At the r2SCAN with HSE06 band edges level, Be on B's site in LaB3O6 (C2/c) (site 4e at 0 0.78 0.25) (remark: further charges may be stable) shows a full width at half maximum of the emission band at 300 K for electron capture at charge 0 of 0.85 eV.
According to PET-OMAD-S (machine-learned potential), BaMg₄Ga₂Pb (P4/mmm) has a polycrystalline shear modulus in the Voigt-Reuss-Hill approximation of 25.24 GPa, a polycrystalline Young's modulus (Hill) of 62.00 GPa, an elastic modulus C11 of 67.39 GPa, an elastic modulus C12 of 20.44 GPa, an elastic modulus C13 of 25.54 GPa and an elastic modulus C33 of 64.37 GPa.
According to r²SCAN, LaCoGe₃ (I4mm) has a free-carrier plasma frequency of 3.5 eV, an rms electron speed at EF of 0.50 ×10⁶ m/s, a spin-summed Fermi-level DOS of 0.35 per eV per atom, a λ of 0.27, an electron–phonon transport coupling constant λtr of 0.28 and a phonon energy ħω where cumulative λtr(ω) reaches λtr/2 of 18 meV.
According to r2SCAN+U, ScAl₂MoO₆ (P3̄m1) has an elastic shear modulus of 101 GPa and an elastic modulus of 261 GPa.
According to r²SCAN, Eu2(CN2)Cl2 (C2/m) (at 300 K) has a lattice heat conductivity of 3.7 W/m·K, an isotopically pure lattice thermal conductivity of 3.7 W/m·K, a κph with boundary scattering for 100 nm grains of 2.5 W/m·K, a lattice heat diffusivity of 2.3 mm²/s, a CV of 1.64 MJ/(m³ K) and a heat-capacity-weighted mean anharmonic linewidth relative to frequency (%) of 2.1.
According to r2SCAN+rVV10, Rb2YbCuCl6 (Fm-3m) has a calculated band-gap energy (incl. SOC) of 0.00 eV.
According to r2SCAN with HSE06 band edges, As_P in RhSbP (P2₁/c) (Δμ at the growth limit of lowest defect ΔHf) has a formation energy at the VBM for charge state 0 of 0.11 eV.
At the r²SCAN level, K₃InO₃ (P1̄) shows a V/N of 20 Å³ per atom.
According to r2SCAN+rVV10, an orthorhombic Pd₃S(110)/orthorhombic perovskite YScO₃(100) stack has a shortest film–substrate distance of 2.09 Å and an interface dipole barrier of 0.69 eV.
At the PET-MAD-S 1.6 (machine-learned potential) level, ordered Sn₀.₅Ge₀.₅Se₀.₂₅Te₀.₇₅ (Cm) shows a formation energy of -0.2 eV/atom.
According to r²SCAN, SrIrAl (Pbcm) has a Drude plasma frequency of 2.97 eV, a vF,rms of 4.46 ×10⁵ m/s, a figure of merit ρ0λ of 26.2 ×10⁻¹⁶ Ω m², a lowest Drude plasma frequency of 1.73 eV, a maximum plasma frequency of 3.67 eV and a ρλ product along the best axis of 19.1 ×10⁻¹⁶ Ω m².
At the r²SCAN level, YScAl₃Si₂ (Cm) shows a V/N of 18 Å³ per atom.
At the r2SCAN+U level, GaCrF₆ (R3̄) shows an avg. Bader vol. (Ga) of 6.4 Å^3, an avg. Bader vol. (Cr) of 7.5 Å^3 and an avg. Bader vol. (F) of 13.2 Å^3.
At the r²SCAN level, La₂PdPt₄Ga₃ (P4̄m2) shows an electronic density of states at the Fermi level N(EF) of 0.39 per eV per atom.
At the r2SCAN+rVV10 with HSE06 band edges level, the cubic FeNi₃(111)/orthorhombic RuGa₂(010) interface (remark: this method failed a lab check: a barrier's change between two metals on one substrate) shows a Schottky barrier height for electrons of 0.82 eV and a Schottky barrier height for holes of -0.23 eV.
According to r2SCAN+U, La2CuRhO6 (P-1) has a formation energy of -2.4 eV/atom.
According to r²SCAN, VMn₃Ir₁₂ (P4/mmm) has an average V Bader charge of 1.42 e, an average Mn Bader charge of 1.03 e and an average Ir Bader charge of -0.37 e.
According to PBEsol, ordered Ge₀.₅SiSn₀.₅C (P3m1) (sheared by +1.8% between the [11̄00] and [112̄0] axes) (remark: doubtful) has an orientationally averaged unscreened plasma frequency of 3.357 eV.
According to r2SCAN+SOC, Sc₂Co₂Cu (P4/mbm) has a net spin magnetization of 0.22 T.
In experiments on LiZnP (F-43m), the band gap is 2.04 eV (optical measurement at room temperature). According to r2SCAN with independent particles and HSE06's gap, where absorption reaches 1 per μm, Nowotny–Juza LiZnP (with r2SCAN cell and atomic positions) (remark: by direct transitions alone, 0.73 eV above the indirect gap) has a calculated optical gap of 2.62 eV.
According to r2SCAN+rVV10, LiPu₃Cl₈ (R3̄m) has an abs(m_spin) on Pu (SOC) of 5.13 μ_B and a total spin magnetic moment with spin-orbit coupling of 16.60 μB per formula unit.
In experiments on Ca(BH4)2 (phase not stated), the density is 1.069 g/cm³. According to r²SCAN, beta-Ca(BH₄)₂ (P4₂/m) has an elastic shear modulus of 11.3 GPa, an elastic modulus of 28.6 GPa, a Poisson coefficient of 0.26, a ρ of 1.19 g/cm^3, a bulk modulus of 19.1 GPa and an elastic anisotropy index Aᵁ of 1.1.
At the r²SCAN level, Sc₆WBi₂ (P6̄2m) shows a lightness in the CIE L*a*b* color space of 73, a CIE 1976 a* coordinate of 8, a yellowness (b*) of -1 and a chroma C* of 9.
At the r²SCAN level, Ge2N3H (Cmc21) shows a germanium electric field gradient (Vzz) of -3.61 ×10²¹ V/m², a Ge quadrupolar asymmetry parameter ηQ of 0.52, an absolute value of the nuclear quadrupole coupling constant of germanium of 17.1 MHz, a maximum germanium nuclear quadrupole resonance (NQR) frequency of 2.79 MHz, a hydrogen electric field gradient (Vzz) of 3.50 ×10²¹ V/m² and a H quadrupolar asymmetry parameter ηQ of 0.16.
According to r²SCAN, SnP (I4mm) has a n(Sn 5s) per atom summed over filled states of 1.5, a DOS-weighted average of E − EF over occupied Sn 5s states of -7.14 eV, a n(Sn 5p) per atom summed over filled states of 2.1, a n(P 3p) per atom summed over filled states of 3.7 and a DOS-weighted average of E − EF over occupied P 3p states of -3.66 eV.
According to r2SCAN shifted to the HSE06 gap, GeO₂ (I4₁/amd) has an energy at which direct absorption first reaches 1 per micrometre of 5.33 eV, a calculated absorption onset relative to the band gap of 0.84 eV, an energy at which direct absorption first reaches 10 per micrometre of 6.10 eV, an absorption coefficient at 589 nm from direct transitions of 0.00 per μm and a theoretical maximum power conversion efficiency of a 0.5 μm thick solar cell from direct absorption of 0.0 %.
At the r2SCAN+rVV10 level, LiTlS (P4/nmm) shows a minimum lithium–sulfur bond distance d_min of 2.43 Å and a minimum thallium–sulfur bond distance d_min of 3.12 Å.
According to r2SCAN+rVV10, Cs₃Sc₃Te₂Se₄ (P3̄m1) has a ρ of 4.94 g/cm^3, an energy above the lowest-energy combination of other phases of 20 meV atom⁻¹ and a cohesive energy of the solid of 4.27 eV/atom.
At the r²SCAN level, TiNi₃ (P6₃/mmc) shows an unscreened plasma energy of the conduction electrons of 2.26 eV, a smallest principal Drude plasma energy ħω_p of 2.08 eV, a lowest bulk plasmon energy of 11.50 eV, an absorptance averaged over the solar spectrum in the opaque limit of 37 %, a luminous transmittance T_lum for a 10 nm thin film of 9 % and a width of the hyperbolic region of 0.00 eV.
According to r2SCAN+rVV10 with HSE06 band edges, Hᵢ in ordered W₀.₅Mo₀.₅S₂ (P6̄m2) (remark: further charges may be stable) has a zero-phonon line energy E_ZPL for capture of a hole by the defect with charge 0 of 0.90 eV, a lattice reorganization energy λ (h⁺ capture, initial q = 0) of 0.57 eV, a mean phonon energy ħω for hole capture at q = 0 of 38 meV, a lower-bound estimate of the Huang–Rhys parameter S for hole trapping in charge state 0 of 14.8 and a classical nonradiative hole-trapping barrier (defect charge 0 before capture) of 0.05 eV.
According to r²SCAN, NaAl₁₁O₁₇ (R3m) has an average Na Bader charge of 0.92 e, an average Al Bader charge of 2.58 e and an average O Bader charge of -1.72 e.
According to r²SCAN, MgHf₂C (R3̄m) has a reflectance dip wavelength of 560 nm and a reflectance at the dip of 51 %.